Calculated properties

Task: estimate the PBE result for HfGeSiO6 (P2).
Answer: mean atomic volume 18.4 Å^3/atom

Q: What does r2SCAN+rVV10 give for CsLiBeCl4 (I-4)?
A: The E_f is -2.02 eV per atom.

Task: estimate the HSE06 result for TlF (P6_3/m).
Answer: calculated min. direct gap 3.95 eV

Task: estimate the G₀W₀@r2SCAN (with r2SCAN's spin-orbit coupling added) result for BaZnAsH (P3m1).
Answer: calculated minimum direct band gap (G0W0+SOC) 2.07 eV and calculated direct QP gap minus fundamental QP gap (G_0W_0, SOC included) 0.18 eV

Q: What does HSE (33% exact exchange) defect and phase energies in mass action give for ZnTe:As,Al ([As] = 10^18.62 cm⁻³, [Al] = 10^18.5 cm⁻³) grown at 1000 °C with anion share 0.66 (remark: in holes, at the solubility limit)?
A: The log10 of the doping limit in cm⁻³ is 19.16.

Experiment gives Ag (Fm-3m) at ambient pressure a plasma energy of 9.2 eV (Drude plasma energy).
Task: estimate the LDA result for Ag (Fm-3m) (at 15 GPa).
Answer: near-Fermi-level density of states (DOS, window half-width ≈ 0.2 eV) 0.246 states/eV per atom, average electron speed at the Fermi level 14.65 10⁵ m/s, Drude ħω_p (rms average over x, y and z) 9.595 eV and orientation-averaged ρλ product 7.891 10⁻¹⁶ Ω m²

Task: estimate the r2SCAN result for RuIrSb2 (P2_1/m).
Answer: calculated energy gap 0.00 eV

Q: What does r2SCAN+rVV10 give for Tl4BiO2F3 (P4/nmm)?
A: The net magnetization is 0.00 μ_B/atom.

Task: estimate the r2SCAN+rVV10 result for LiMnAs (P4/nmm).
Answer: electron DOS mass 5.39 m₀, lightest principal electron mass 1.58 m₀, heaviest principal electron mass 4.54 m₀, CB to CB+1 separation ΔE at the CBM k-point 0.00 eV, valence-band DOS effective mass 2.44 m₀ and hole effective mass in the lightest direction 0.61 m₀

Q: What does r2SCAN+rVV10 give for Na4O(O2) (P2/m)?
A: The net magnetization is 0.00 μ_B/atom.

Task: estimate the r2SCAN, of the electrons alone, at long wavelengths result for AcBiF6 (Pm-3).
Answer: refr. index 1.880 and birefringence δ 0.000

Q: What does r2SCAN+rVV10 give for TaNI (Pmmn)?
A: The ρ is 8.18 g cm⁻³, the energy above the convex hull of competing phases is 99 meV/atom, the energy of cohesion is 5.80 eV per atom and the electronic density of states at the Fermi level N(E_F) is 0.23 per eV per atom.

Q: What does r2SCAN+rVV10 give for Cs3LiAuI5 (P1)?
A: The net magnetization is 0.00 μ_B/atom.

Q: What does r2SCAN give for Li2ZnTiO4 (I-4)?
A: The ρ is 3.55 g cm⁻³ and the energy above the convex hull of competing phases is 38 meV/atom.

Task: estimate the r2SCAN result for WIr2Ti (P4/mmm).
Answer: Debye temperature derived from elastic moduli 363.2 K

Q: What does r2SCAN give for HfTiZn2Al4 (P4/mmm)?
A: The ρ is 6.14 g cm⁻³, the energy above the convex hull of competing phases is 7 meV/atom, the energy of cohesion is 3.96 eV per atom and the electronic density of states at the Fermi level N(E_F) is 0.26 per eV per atom.

As measured, MoS2 (P63/mmc) has an electron mass of 0.85 m_e (approximate, electron-doped surface layer, density of order 1e13 cm-2, ARPES).
Q: What does r2SCAN+D4 give for 2H-MoS2 (P63/mmc)?
A: The electron DOS mass is 3.44 m₀, the minimum energy separation to the next conduction band for states near the CBM is 0.00 eV, the lightest principal electron mass is 0.58 m₀, the heaviest principal electron mass is 1.19 m₀, the CB to CB+1 separation ΔE at the CBM k-point is 0.70 eV and the valence-band DOS effective mass is 0.77 m₀.

Q: What does HSE06 give for PbSn2IF5 (Cm)?
A: The calculated min. direct gap is 3.66 eV.

Q: What does HSEsol give for K2CaMgP2 (Ibam)?
A: The calculated min. direct gap is 2.55 eV, the ρ is 2.06 g cm⁻³ and the energy above the convex hull of competing phases is 13 meV/atom.

When WS2 (P63/mmc) is measured, the smallest direct gap is 1.97 eV (roughly, as the A exciton's energy, at an unstated temperature, by spectroscopic ellipsometry, on exfoliated multilayer flakes).
Task: estimate the LDA result for a sheet of WS2 (P6_3/mmc) (layer number N = 1).
Answer: calculated minimum direct band gap 1.992 eV

Task: estimate the r2SCAN result for Zr3Nb5N2 (P4/nmm).
Answer: calculated energy gap 0.00 eV

Q: What does LDA give for YCdGa (P6_3mc)?
A: The ρ is 7.18 g cm⁻³ and the electronic density of states at the Fermi level N(E_F) is 0.15 per eV per atom.

When SiO2 (amorphous) is measured, the surface electron affinity is 0.9 eV (298 K).
Task: estimate the PBEsol result for the (0001) surface of alpha-quartz SiO2 (P3121) (11.0 Å film).
Answer: surface electron affinity χ 4.73 eV

Q: What does spin-polarised G₀W₀@HSE06 give for brannerite-type MnV2O6 (C2/m)?
A: The HSE06+G0W0 offset of the lowest empty d level above the conduction band minimum is 0.00 eV.

Q: What does r2SCAN, for the best-conducting or the mean polarisation give for Ca2Hg (Pnma) (remark: above a zero of ε1 at 3.25 eV that is too damped to count)?
A: The lowest plasmon energy (best-conducting or mean polarization) is 7.53 eV.

Task: estimate the r2SCAN result for ZnMn2O3 (Imm2).
Answer: largest site-resolved magnetic moment 3.86 μB, μ_0M_s 0.00 T and magnetic energy difference ΔE = E_other − E_FM (lowest-energy other order) -191 meV per magnetic atom

When BaTiO3 (R3m) at ambient pressure is measured, the highest zone-centre phonon is 522 cm⁻¹ (single crystal, Raman scattering).
Q: What does PBEsol give for rhombohedral BaTiO3 (at 7.5 gigapascals) (remark: without LO-TO splitting)?
A: The highest optical phonon frequency at Γ is 508 1/cm.

As measured, AlN (P63mc) has a thermal conductivity of 2.5 W/(cm K) (single crystal, 300 K, grown by sublimation). As measured, unstrained AlN (P63mc) has a thermal conductivity of 285 W/(m K) (300 K) and a thermal conductivity of 170 W/(m K) (manufacturer's data).
Task: estimate the PBEsol result for AlN ((0001)-plane biaxial strain: +1.2%).
Answer: lowest optical phonon frequency at Γ (imaginary shown as negative) 238.2 1/cm, isotropic average of the lattice thermal conductivity tensor at 300 K 270.4 W/m-K, lattice contribution to the thermal conductivity normal to the c axis at 300 K 277.5 W/m-K, c-axis lattice thermal conductivity at 300 K 256.1 W/m-K and direction-averaged lattice contribution to the thermal conductivity at 300 K with every element isotopically pure 270.7 W/m-K

Task: estimate the HSE06 result for Mn3Fe2Se6 (C2).
Answer: calculated min. direct gap 1.65 eV

Q: What does HSE06 give for Ca2RuO4 (Pbca)?
A: The calculated min. direct gap is 2.08 eV.

Q: What does HSE06+D3 give for GaSeBr (Pnma)?
A: The E_f is -0.82 eV per atom.

Experimentally, Cd0.25Zn0.75S (alloy, P63mc) has a band gap of 3.2 eV (film, optical absorption).
Task: estimate the WC result for ordered Cd0.25Zn0.75S (P3m1).
Answer: calculated minimum direct band gap 1.365 eV